r2SCAN+U run on sarcopside-type cobalt phosphate finished: elastic stiffness constant C11 = 169 GPa, elastic stiffness constant C12 = 62.9 GPa, elastic stiffness constant C13 = 78.8 GPa, elastic stiffness constant C22 = 207 GPa, elastic stiffness constant C23 = 78.3 GPa, elastic stiffness constant C33 = 154 GPa
r²SCAN run on CuTaO3F (P-1), at 600 K finished: frequency at 50% cumulative lattice thermal conductivity for 100 nm grains = 72 1/cm, frequency at 90% cumulative lattice thermal conductivity for 100 nm grains = 332 1/cm
SCAN run on monoclinic potassium lutetium tungstate finished: calculated energy gap = 4.09 eV
r²SCAN run on CuPSe (#62) finished: elastic stiffness constant C44 = 38.5 GPa, elastic stiffness constant C55 = 45.7 GPa, elastic stiffness constant C66 = 20.4 GPa
r²SCAN run on LaSiO3F (#190) finished: elastic stiffness constant C11 = 175 GPa, elastic stiffness constant C12 = 94.1 GPa, elastic stiffness constant C13 = 69.2 GPa, elastic stiffness constant C33 = 205 GPa, elastic stiffness constant C44 = 45.6 GPa
r2SCAN+SOC run on RbSrAsS4 (#11) finished: valence-band spin splitting = 0.00 meV, valence-band spin-splitting coefficient α = 0.00 eV Å, conduction-band spin splitting Δc = 0.00 meV, conduction-band spin-splitting coefficient α = 0.00 eV Å
G0W0@HSE06 run on Mg2TeSe (P-4m2) finished: minimum direct G0W0 band gap (HSE06 starting point) = 3.83 eV, G0W0 offset of the lowest direct gap above the band gap (HSE06 starting point) = 0.00 eV
r²SCAN run on ThP4O12 (#2) finished: modulus of rigidity = 36.1 GPa, tensile modulus = 87.2 GPa, Poisson's ratio ν = 0.21, crystal density = 3.99 g/cc, bulk modulus B = 48.7 GPa, universal anisotropic index = 0.25 [measured: ThP4O12 (orthorhombic): density 4.08 g/cm³ (289 K)]
HSE run on GaAl2N3 (#164), at 4 GPa finished: calculated energy gap = 4.44 eV [measured: GaAl2N3 (alloy, P63mc): band gap 4.87 eV (film, optical transmittance and reflectance)]
r2SCAN+rVV10 run on BiAuCl4 (#15) finished: hull distance = 82 meV/atom, cohesion energy = 2.79 eV per atom, crystal density = 5.39 g/cc, formation energy E_f calculated with spin–orbit coupling (SOC) = -0.772 eV per atom
evGW0@r2SCAN run on thortveitite-type indium disilicate, -1.6% uniaxial strain along [010] (remark: doubtful: the step to a band edge, which was taken from another method's bands, may not hold here) finished: calculated energy gap = 5.70 eV
PET-OMat-S (machine-learned potential) run on Mg5NiIn (#123), +1.5% biaxial strain in the (001) plane finished: mean atomic volume = 21.0 Å3/atom
r²SCAN run on AuSnP2 (#12) finished: reflectivity for light of wavelength 450 nm = 48 %, reflectivity for light of wavelength 550 nm = 48 %, reflectivity for light of wavelength 633 nm = 48 %, reflectivity for light of wavelength 650 nm = 48 %
r2SCAN+rVV10 run on lanthanum monoxide (#70) finished: mean phonon frequency = 222 1/cm, ΘD from the first moment of the phonon DOS = 425 K, widest gap in the phonon density of states = 0 1/cm, zero-point vibrational energy = 41.2 meV/atom, specific isochoric heat capacity cv at T = 298 K = 0.287 J g⁻¹ K⁻¹ [measured: LaO (Fm-3m): Debye temperature 305 K (polycrystal, calorimetric, normal-state heat capacity)]
r2SCAN with HSE06 band edges run on Bi2P4O13 (#15), interstitial lithium (Li_i) finished: number of unpaired electrons per defect of charge +1 = 0.00, number of unpaired electrons per defect of charge 0 = 1, number of unpaired electrons per defect of charge -1 = 0.00
r²SCAN run on Mg3Rh4Sb (#166) finished: elastic stiffness constant C11 = 266 GPa, elastic stiffness constant C12 = 93.5 GPa, elastic stiffness constant C13 = 81.3 GPa, elastic stiffness constant C33 = 278 GPa, elastic stiffness constant C44 = 76.6 GPa, elastic stiffness constant C14 = -6.6 GPa
r2SCAN with HSE06 band edges run on olivine-type Mg2SiSe4, silicon self-interstitial (Si_i) (remark: further charges may be stable) finished: ZPL energy for hole capture by the +1 charge state = 1.54 eV, reorganisation energy λ for hole capture by a centre of charge +1 = 1.24 eV, avg. phonon energy (h⁺ capture at q = +1) = 15 meV, lower limit on the Huang–Rhys factor for hole capture by a center of charge +1 = 82.2, classical barrier for nonradiative hole capture in charge state +1 = 0.02 eV
r2SCANh run on AlN (Fm-3m), +1.5% uniaxial strain along [001], other dimensions held finished: calculated smallest direct gap = 7.104 eV [measured: AlN (F-43m): smallest direct gap 5.93 eV (film, spectroscopic ellipsometry)]
PBEsol+SOC run on Ni3In2Sn (#191) finished: ħω_p = 4.9 eV, root-mean-square Fermi velocity = 0.47 ×10⁶ m/s, Allen–Dynes logarithmically averaged phonon energy = 15 meV, coupling-weighted RMS phonon energy = 18 meV, electron-phonon coupling constant λ times mean square phonon energy = 67 meV², phonon energy at 50% of the integrated e-ph coupling strength λ = 17 meV
GGA-PBEsol run on Cd4Hg2Se4TeS (#8) finished: mean atomic volume = 28.7 Å3/atom
r²SCAN run on a-Co–Ni–Fe–Ta (37 at.% Co, 30 at.% Ni, 20 at.% Fe and 13 at.% Ta) (remark: a learned potential made the glass) finished: mass per unit volume = 10.281 g/cc, average coordination number Z = 12.45, average bond length d_avg = 2.571 Å, ΔE_form = 0.031 eV per atom
r2SCAN+rVV10 run on ErYCl3 (#12) (remark: 4f levels left out) finished: hull distance = 2 meV/atom, crystal density = 4.81 g/cc
r²SCAN run on Zr4SnSbN2 (#187) finished: avg. Bader charge (Zr) = 1.55 e, avg. Bader charge (Sn) = -1.07 e, avg. Bader charge (Sb) = -1.17 e, avg. Bader charge (N) = -1.98 e
r2SCAN with HSE06 band edges run on hexagonal lanthanum oxide, interstitial phosphorus (P_i), in the growth that favours it most finished: E_form at the VBM (q = +5) = -9.60 eV, E_form at the VBM (q = +4) = -6.74 eV, E_form at the VBM (q = +3) = -5.41 eV, E_form at the VBM (q = +1) = 1.79 eV, E_form at the VBM (q = 0) = 4.79 eV, E_form at the VBM (q = -1) = 7.28 eV